[r²SCAN+U] Li2CrF6 (#14): volume = 10 A^3/atom [measured: volume = 10.38 Å³/atom (diffraction)]
[r²SCAN+rVV10] KVOF4 (#14): max. Brillouin FOM (n⁷p²/ρv) = 191.3 10⁻⁹ m² s/kg, mean refractive index change per unit pressure = 21.07 10⁻³ per GPa, largest stress-optical coefficient = 3.98 per TPa, maximum acousto-optic figure of merit M2 for longitudinal waves = 12.6 10⁻¹⁵ s³/kg
[PET-OMAD-S (machine-learned potential)] ordered Ta0.5Nb0.5P (#123): volume = 16 A^3/atom
[HSE] LiBF4 (P31): calculated bandgap = 10.3 eV